At the r2SCAN+D4 level, Vac_Se^{0} in CuAu-ordered copper indium diselenide (32-atom cell, from the pure elements) shows a defect formation enthalpy ΔHf of 2.33 eV. Measurements on unstrained CsAu (Pm-3m) find a volume of 38.60 Å³/atom (293 K, diffraction). At the SevenNet-0 (machine-learned potential) level, cubic cesium auride (No. 221) (-1.2% biaxial strain in the (110) plane) shows a cell volume per atom of 41.2 Å³ per atom. According to r2SCAN+rVV10, monoclinic PbLaYO2 (No. 12) has a density ρ of 7.09 g/cm3, a formation energy with respect to competing phases of 12 meV atom⁻¹, a cohesive energy per atom of 6.30 eV/atom and a density of states at the Fermi level of 0.31 per eV per atom. At the r2SCAN level, CeP5O14 (P1) (remark: the magnetic order is undecided) shows a magnetic moment per atom of 0.05 μB/atom. According to r2SCAN, tetragonal UCo2Si2 (No. 139) (no spin) has a density ρ of 9.76 g/cm3, a cohesive energy per atom of 5.33 eV/atom and a density of states at the Fermi level of 1.132 per eV per atom. At the LDA level, calcite (calcium carbonate) shows a harmonic mean of the directional hole effective masses of 2.314 m0. According to r2SCAN+rVV10, rhombohedral NaInSe2 (No. 166) has a density ρ of 5.20 g/cm3, a formation energy with respect to competing phases of -62 meV atom⁻¹ and a cohesive energy per atom of 3.30 eV/atom. At the r2SCAN+rVV10 level, monoclinic Tl2BaSnS4 (No. 9) shows a modulus of rigidity of 10 GPa and an elastic modulus of 26 GPa. At the r2SCAN+rVV10 level, orthorhombic RbCu2I3 (No. 63) shows a cell volume per atom of 33.1 Å³ per atom. At the PBE level, trigonal CuZnTeI (No. 156) shows a cell volume per atom of 29.1 Å³ per atom. At the r2SCAN level, NaCaScO3 (C2/m) shows a cell volume per atom of 12.3 Å³ per atom. According to anisotropic Eliashberg theory in PBEsol, C14 LuMg2 (P63/mmc) has a superconducting critical temperature Tc (anisotropic Migdal–Eliashberg) of 0.1 K.